Crystal & Symmetry & System & Theory & Atomic volume [Å³ per atom] & expt. \\
\hline
TaZn$_3$ & Pm$\bar{3}$m, no. 221 & - & r²SCAN & 14.7 & - \\
HfTa6Al & Pm-3 & - & GGA-PBEsol & 17.8 & - \\
Ba$_5$CAs$_2$ & P$\bar{3}$, no. 147 & - & r²SCAN & 47.8 & - \\
Pt$_3$In$_8$Ga & Pm$\bar{3}$m, no. 221 & - & GGA-PBEsol & 22.0 & - \\
Pd$_2$AgZn & Fm$\bar{3}$m, no. 225 & 8 GPa & HISS & 14.5 & - \\
Zr$_2$NbIr$_9$ & P4/mmm, no. 123 & - & r²SCAN & 15.2 & - \\
chloronitrobenzene & P$\bar{1}$, no. 2 & - & r2SCAN+rVV10 & 10.6 & volume = 11.01 Å³/atom (90 K, diffraction) \\
TiIrZnAl & F$\bar{4}$3m, no. 216 & uniaxial [111] strain of -1% & PET-OMat-S (machine-learned potential) & 14.6 & - \\
Ti$_4$AuGaC$_2$ & P$\bar{6}$m2, no. 187 & - & r²SCAN & 13.7 & - \\
Ti2InN & P63/mmc & -0.8% uniaxial strain along [1-100] & PET-OMAD-S (machine-learned potential) & 14.0 & - \\
LaYInAl & F$\bar{4}$3m, no. 216 & - & MACE-MPA-0 (machine-learned potential) & 27.4 & - \\
Y$_6$Cu$_2$AlIn$_3$ & I4mm, no. 107 & - & r2SCAN+SOC & 24.1 & - \\
tin hexaselenohypodiphosphate & P2$_1$/c, no. 14 & - & DFT-LDA & 23.7 & volume = 25.25 Å³/atom (diffraction) \\
Ag$_2$Al & Immm, no. 71 & nonmagnetic calculation & r²SCAN & 16.4 & - \\
CdSb-type zinc monoantimonide & - & - & r2SCAN+rVV10 & 24.1 & volume = 24.41 Å³/atom (diffraction) \\
SrPmAgS$_3$ & P2$_1$/m, no. 11 & - & r²SCAN & 24.8 & - \\